At the DFT (PBEsol) level, C substituting for Si in stishovite (SiO2) (P42/mnm) (1 in 16) shows a computed widest gap near the Fermi level of 2.768 eV and a computed gap between filled and empty levels of 2.768 eV. Experiment gives undoped SiO2 (P42/mnm) an optical gap of 8.75 eV (single crystal, 290 K, optical absorption threshold).
According to r2SCAN meta-GGA, La2RhIrIn4 (Amm2) has an interband ε2 (0.5 eV) of 53, an interband ε2 (0.75 eV) of 30, an interband ε2 (1 eV) of 18, an interband ε2 (1.25 eV) of 17, an interband ε2 (1.5 eV) of 20 and an interband ε2 (2 eV) of 20.
According to HSE06+D3, ZnTe (F-43m) has a net magnetic moment of 0.00 μB/atom.
According to r2SCAN+rVV10, C14H11IN2S (P-1) has a mean Bader charge (C) of 0.11 e, a mean Bader charge (H) of 0.07 e, a mean Bader charge (N) of -1.30 e, a mean Bader charge (S) of 0.14 e and a mean Bader charge (I) of 0.13 e.
According to r2SCAN meta-GGA, ZnMn2S3 (Cmc21) has a formation energy of -1.06 eV/atom.
According to r2SCAN+U, a neutral O vacancy in Ca2MnGaO5 (Ima2) (site 8c at 0.01 0.75 0.24, O-rich) has a unrelaxed formation energy of 4.64 eV and a change of net moment of 2 μB.
At the r2SCAN meta-GGA level, EuY2Si3O10 (P-1) shows a nearest neighbours (Si–O) of 1.60 Å, a nearest neighbours (Y–O) of 2.18 Å and a nearest neighbours (Eu–O) of 2.49 Å.
According to r2SCAN+U, the FeCrO3 (01-12) surface (R-3) (outermost layer 2 O, subsurface Fe) has a moment within spheres of topmost atoms (Fe) of 3.73 μB and a moment within spheres of topmost atoms (Cr) of 2.26 μB.
At the r2SCAN meta-GGA level, Zr2NbAl2 (P4/mbm) shows a states at the Fermi level per eV per atom of its element (Zr 4d) of 0.89, a states at the Fermi level per eV per atom of its element (Nb 4d) of 1.53 and a states at the Fermi level per eV per atom of its element (Al 3p) of 0.18.
According to r2SCAN meta-GGA, Sc8Zr4In (C2/m) has a states at the Fermi level per eV per atom of its element (Sc 3d) of 1.01, a states at the Fermi level per eV per atom of its element (Zr 4d) of 1.12, a states at the Fermi level per eV per atom of its element (In 5s) of 0.039 and a states at the Fermi level per eV per atom of its element (In 5p) of 0.33.
At the r2SCAN+U shifted to the HSE06 gap level, PbBiFeTiO6 (Imm2) shows a refractive index at 589 nm (along a) of 2.45, a refractive index at 589 nm (along b) of 2.43 and a refractive index at 589 nm (along c) of 2.46.
At the BLYP level, double perovskite strontium yttrium tantalate shows a formation energy of -3.34 eV/atom.
At the r2SCAN+rVV10 with HSE06 band edges level, orthorhombic SrBi2Ta2O9 (100) on tetragonal SnF4 (001) shows a valence offset (film less substrate) of 3.87 eV and a conduction offset (film less substrate) of 2.07 eV.
According to HSE06 hybrid DFT, the (010) surface of KCl2 (C2/m) (6.5 Å film) has a computed smallest direct gap of 4.016 eV.
At the HSE06 + SOC level, Th2B2C3 (Pnnm) shows a undoped conductivity over relaxation time (a, 300 K) of 400 ×10¹⁸ per Ω m s, a undoped conductivity over relaxation time (a, 600 K) of 410 ×10¹⁸ per Ω m s, a undoped conductivity over relaxation time (a, 900 K) of 410 ×10¹⁸ per Ω m s, a undoped conductivity over relaxation time (b, 300 K) of 42 ×10¹⁸ per Ω m s, a undoped conductivity over relaxation time (b, 600 K) of 42 ×10¹⁸ per Ω m s and a undoped conductivity over relaxation time (b, 900 K) of 44 ×10¹⁸ per Ω m s.
According to r2SCAN+rVV10, the (001) surface of AgMg2AlSe4 (I-42m) (ending in half a plane of Mg over 2 Se) has a filled surface states above valence top of 0.63 eV and a tensile surface stress averaged over directions of -0.5 N/m.
At the r2SCAN meta-GGA level, Sc2Nb2Al3 (P6/mmm) shows a formation energy of -0.44 eV/atom.
According to HSE06 hybrid DFT, Au substituting for Pd in PtPd3Ga4 (R3) (1 in 12) has a substitution energy of 1.04 eV.
At the r2SCAN meta-GGA level, La2Mn2C3 (C2/m) shows a states at the Fermi level of 0.46 per eV per atom.
At the r2SCAN meta-GGA level, CrRh4CuIn2 (P4/mmm) shows an electrons per atom (filled shells, In 5s) of 1.1, a band centre from the Fermi level (filled shells, In 5s) of -6.36 eV, an electrons per atom (filled shells, In 5p) of 2.1 and a band centre from the Fermi level (filled shells, In 5p) of -3.56 eV.
According to r2SCAN meta-GGA, Ge substituting for Ga complexed with N substituting for O in β-gallium(III) oxide (C2/m) has a binding energy (positive if they attract) (Ge_Ga(+1) + N_O(+1) → Ge_Ga–N_O(+2)) of -0.42 eV, a binding energy (positive if they attract) (Ge_Ga(+1) + N_O(0) → Ge_Ga–N_O(+1)) of 0.14 eV and a binding energy (positive if they attract) (Ge_Ga(+1) + N_O(-1) → Ge_Ga–N_O(0)) of 0.84 eV.
At the r2SCAN meta-GGA level, TlNiNpS3 (P21/m) shows a field gradient Vzz (Tl) of -3.35 ×10²¹ V/m², a field gradient's asymmetry (Tl) of 0.57, a field gradient Vzz (Ni) of -5.40 ×10²¹ V/m², a field gradient's asymmetry (Ni) of 0.45, a quadrupole coupling size (Ni) of 21.1 MHz and a highest NQR line (Ni) of 10.9 MHz.
According to r2SCAN meta-GGA, Zn3GaRhO6 (R3m) (remark: signs depend on the cell's orientation) has a piezoelectric strain coefficient (d15) of -2.8 pC/N, a piezoelectric strain coefficient (d22) of 0.7 pC/N, a piezoelectric strain coefficient (d31) of -0.7 pC/N and a piezoelectric strain coefficient (d33) of 1.7 pC/N.
At the r2SCAN+rVV10 level, CuAlCr4Te8 (F-43m) (at 600 K) shows a lattice thermal conductivity of 4.3 W/(m K), an isotopically pure lattice thermal conductivity of 4.4 W/(m K), a lattice thermal conductivity in 100 nm grains of 2.4 W/(m K), a lattice thermal diffusivity of 2.7 mm²/s, an isochoric heat capacity of 1.58 MJ/(m³ K) and a heat capacity weighted anharmonic linewidth percent of frequency of 3.5.